First-principles data

| Crystal | Symmetry | Case | Functional | Remark | Result | observed |
|---|---|---|---|---|---|---|
| Al₂Cu₂Se₃S | C2 | - | r²SCAN | - | C11 120 GPa; C12 62.3 GPa; C13 47.1 GPa; C22 102 GPa; C23 60.9 GPa; C33 120 GPa | - |
| C₉H₉N₃O₅ | P2₁ | - | r2SCAN+rVV10 | - | dNN(H–N) 1.02 Å; dNN(C–H) 1.08 Å; dNN(O–N) 1.22 Å; dNN(C–O) 1.23 Å; distance between nearest carbon atoms 1.38 Å | - |
| Zn2(SeO3)F2 | Pnma | - | r²SCAN | - | B/G ratio 2.01; longitudinal sound velocity 5.15 km/s; shear-wave speed cs 2.82 km/s; mean sound velocity vm 3.14 km/s; Debye temperature TD 408 K; minimum lattice thermal conductivity κ_min 1.1 W m⁻¹ K⁻¹ | - |
| Ga₃Cu₂Ti₃ | P6̄2m | - | WC | - | electronic density of states near the Fermi level (within about 0.2 eV) 0.787 states/eV per atom | - |
| RuCaSb₂ | P4/nmm | - | r²SCAN | - | Ru 4d orbital occupancy per atom 7.7; occupied Ru 4d band centre relative to EF -1.97 eV; Sb 5s orbital occupancy per atom 1.7; occupied Sb 5s band centre relative to EF -9.35 eV; Sb 5p orbital occupancy per atom 3.6; occupied Sb 5p band centre relative to EF -2.92 eV | - |
| DyBaIO₆ | P312 | - | r²SCAN | 4f levels left out | energy above the hull (EAH) 0.0 meV/atom; ρ 5.72 g/cc; SOC-corrected formation energy -2.067 eV per atom | - |
| Am₂(CO₃)₂(C₂O₄)·2H₂O | Amm2 | - | r²SCAN | - | calculated band-gap energy 0.38 eV | - |
| La8CuAl2 | C2/m | - | r²SCAN | - | C11 48.9 GPa; C12 29.8 GPa; C13 22.3 GPa; C22 65.3 GPa; C23 33.1 GPa; C33 57.3 GPa | - |
| NaSb3F10 | P63 | - | r²SCAN | - | V/N 16.0 A^3/atom | volume 16.14 Å³/atom (diffraction) |
| CuAgCs₂Br₄Cl₂ | I4/mmm | - | r2SCAN+U+rVV10 | - | formation enthalpy -1.19 eV per atom | - |
| AlSrSiH | P3m1 | T = 300 K | r²SCAN | - | third- to second-order force ratio F3/F2 in percent at classical thermal displacements 19; four-phonon percentage of the total scattering rate of heat-carrying phonons 8; coherence contribution to lattice thermal conductivity in percent 1 | - |
| alpha-CaB₂H₈ | Fddd | - | r2SCAN shifted to the HSE06 gap | - | direct absorption onset at α = 1 μm⁻¹ 6.85 eV; calculated absorption onset energy minus bandgap 0.57 eV; direct absorption onset at α = 10 μm⁻¹ 7.21 eV; absorption coefficient at 589 nm from direct transitions 0.00 per μm; ideal PCE at 0.5 μm absorber thickness (direct transitions only) 0.0 % | - |
| Ag(111) on CaF2(110) (fluorite structure) | - | - | r2SCAN+rVV10 | - | equilibrium interface separation deq 2.75 Å | - |
| Rb2In2(Te4O10)(TeO3)2 | P-1 | Sb on Te's site, site 2i at 0.22 0.51 0.92, in the growth that favours it most | r2SCAN with HSE06 band edges | - | formation energy with the Fermi level at midgap 1.00 eV | - |
| ZnLi₂SiSe₂Te₂ | C2 | - | HSE | - | formation enthalpy -0.78 eV per atom | - |
| Cs2AgF4 | I4/mmm | - | r²SCAN | - | normalized volume derivative of the magnetic moment, (V/M)(dM/dV) 0.05; bulk modulus (K) 36.1 GPa | - |
| vanthoffite Na₆MgS₄O₁₆ | - | - | r²SCAN | - | rms displacement of Na along the a axis at 298 K 0.140 Å; RMS atomic displacement (Na, b axis, 298 K) 0.124 Å; u_rms,∥c(Na, 298 K) 0.145 Å; rms displacement of Mg along the a axis at 298 K 0.098 Å; RMS atomic displacement (Mg, b axis, 298 K) 0.086 Å; u_rms,∥c(Mg, 298 K) 0.092 Å | - |
| K2ScSi4O10F | I4/m | at 300 K | r²SCAN | - | lattice thermal conductivity along [001] 2.0 W m⁻¹ K⁻¹ | - |
| LaRbTeSe | R3m | - | r2SCAN+rVV10 | - | energy above the hull (EAH) 11 meV/atom; cohesive energy 4.47 eV per atom; ρ 4.85 g/cc; SOC-corrected formation energy -1.903 eV per atom | - |
| AlAgSrF₆ | P3̄1c | - | r²SCAN | - | energy above the hull (EAH) 45 meV/atom; cohesive energy 4.87 eV per atom; ρ 4.24 g/cc | - |
| AuSiAs | C2 | - | r²SCAN | - | Fröhlich coupling constant α for holes 0.070; hole polaron binding energy 1.5 meV; polaron mass for holes 0.22 m_e; mean longitudinal optical phonon energy 22 meV | - |
| AlSCl7 | Pc | - | r2SCAN+rVV10 | - | conduction-band effective mass 19.00 m_e | - |
| Au₃V₂ | P4/nmm | - | r²SCAN | - | normalized volume derivative of the magnetic moment, (V/M)(dM/dV) 1.06; bulk modulus (K) 135 GPa | - |
| Bi₂O₅Te | Aem2 | - | r2SCAN+rVV10 shifted to the HSE06 gap | - | direct absorption onset at α = 1 μm⁻¹ 3.46 eV; calculated absorption onset energy minus bandgap 0.32 eV; direct absorption onset at α = 10 μm⁻¹ 4.22 eV; absorption coefficient at 589 nm from direct transitions 0.00 per μm; ideal PCE at 0.5 μm absorber thickness (direct transitions only) 1.8 % | - |